Simulation summary

compound & space group & system & functional & remark & result & expt. \\
\hline
TmMnCo2Si2 & Pmn21 & - & r²SCAN & 4f moments left out & net magnetic moment μ 0.70 μB/atom & - \\
MnV(BO3)2 & R-3 & - & r2SCAN+U & - & density ρ 3.97 g/cm3 & - \\
aluminum orthophosphate (AlPO$_4$) & I$\bar{4}$ & - & r2SCAN0 & - & calculated minimum direct band gap 8.77 eV; density ρ 2.19 g/cm3; energy above the convex hull of competing phases -82 meV atom⁻¹ & AlPO4 (phase not stated): density 2.57 g/cm³ (single crystal) \\
K$_5$Na(IO$_3$)$_6$ & P1 & - & r²SCAN & - & E$_{ST}$(h⁺) 0.33 eV; depth of the hole polaron level 1.12 eV & - \\
Tl$_5$Nb$_2$S$_4$Br$_9$ & Immm & - & r2SCAN+rVV10 & - & net magnetic moment μ 0.00 μB/atom & - \\
YSc$_2$AlN$_4$ & I$\bar{4}$m2 & - & PET-OMat-S (machine-learned potential) & - & lowest zone-centre optic mode frequency (negative when imaginary) -211.2 cm^-1 & - \\
NbAlC$_2$ & P3m1 & - & PET-OMat-S (machine-learned potential) & - & lowest zone-centre optic mode frequency (negative when imaginary) 122.0 cm^-1 & - \\
Pb$_4$SnSe$_5$ & I4/mmm & - & GFN1-xTB (tight binding) & - & lowest zone-centre optic mode frequency (negative when imaginary) -25.00 cm^-1 & - \\
B2 cobalt monoaluminide & Pm$\bar{3}$m & - & GGA-PBEsol & - & electron-phonon resistivity at 300 K 3.8 μΩ·cm & resistivity 14 μΩ cm (295 K) \\
scheelite-type rubidium perrhenate & - & - & HSE06 & - & calculated minimum direct band gap 5.64 eV & - \\
In3P2Sb & Imm2 & - & GGA-PBEsol & without LO-TO splitting & ω$_{max}$(Γ) 315 cm^-1 & In3P2Sb (alloy, F-43m): highest zone-centre phonon 295 cm⁻¹ (film, room-temperature Raman scattering) \\
GdRuSi & P4/nmm & - & r²SCAN & - & average volume per atom 19.6 Å³ per atom & volume 19.11 Å³/atom (diffraction) \\
magnesium germanium nitride (MgGeN$_2$) & P3m1 & +0.8% biaxial strain in the (0001) plane & WC & - & average volume per atom 12.2 Å³ per atom & - \\
magnesium ferrite (MgFe$_2$O$_4$) & R3m & element: Fe & r2SCAN, contact part & - & Fermi contact field at the iron nucleus 27.7 T & - \\
orthorhombic copper germanium selenide & - & - & r2SCAN+rVV10 & - & density ρ 5.69 g/cm3; energy above the convex hull of competing phases 13 meV atom⁻¹; atomization energy per atom 3.69 eV per atom & density 5.57 g/cm³ \\
ThI3Cl & P21/c & - & r2SCAN+rVV10 & - & formation energy per atom -1.70 eV per atom & - \\
Y$_2$CBr$_2$ & P$\bar{3}$m1 & temperature: 300 & Boltzmann equation in r2SCAN+rVV10 & - & Tr(κ$_L$)/3 at 300 K from DFT (r2SCAN) and the Boltzmann transport equation 7.20 W m-1 K-1; lattice thermal conductivity along the least conductive direction at 300 K (BTE, r2SCAN) 1.29 W m-1 K-1; ratio of the largest to the smallest principal lattice thermal conductivity at 300 K in r2SCAN with van der Waals interactions 7.9; mean relative phonon linewidth at 300 K (dispersion-corrected r2SCAN) 1.7 %; proportion of κ$_L$ due to wave-like phonon tunnelling at 300 K (Boltzmann equation, r2SCAN) 1 % & - \\
Ag2PdI4 & Cmce, no. 64 & - & r2SCAN+rVV10 & - & formation energy per atom -0.25 eV per atom & - \\
MgNi4O5 & R-3m & - & r2SCAN+U & - & formation energy per atom -1.60 eV per atom & - \\
Ca$_2$MgTl$_3$ & P$\bar{3}$m1 & - & r²SCAN & - & density ρ 7.36 g/cm3; energy above the convex hull of competing phases 13 meV atom⁻¹; atomization energy per atom 2.40 eV per atom; total DOS at the Fermi energy 0.42 per eV per atom & - \\
Ag$_2$ZnTeI$_2$ & P3m1 & carriers: electrons & PBEsol, with the gap widened to HSE06's & - & ε$_∞$ (scissor-corrected to the HSE06 gap) 6.0; static dielectric constant ε$_0$ with a scissor correction to the HSE06 gap 8.5 & - \\
SrMg$_4$ & I4/mmm & - & r²SCAN & - & density ρ 2.06 g/cm3; energy above the convex hull of competing phases 120 meV atom⁻¹; atomization energy per atom 1.69 eV per atom; total DOS at the Fermi energy 0.60 per eV per atom & - \\
BPO4 & Pc & - & PBE0 & - & calculated bandgap energy 9.87 eV & - \\
NaInI2 & R-3m & - & r²SCAN & - & net magnetic moment μ 0.00 μB/atom & - \\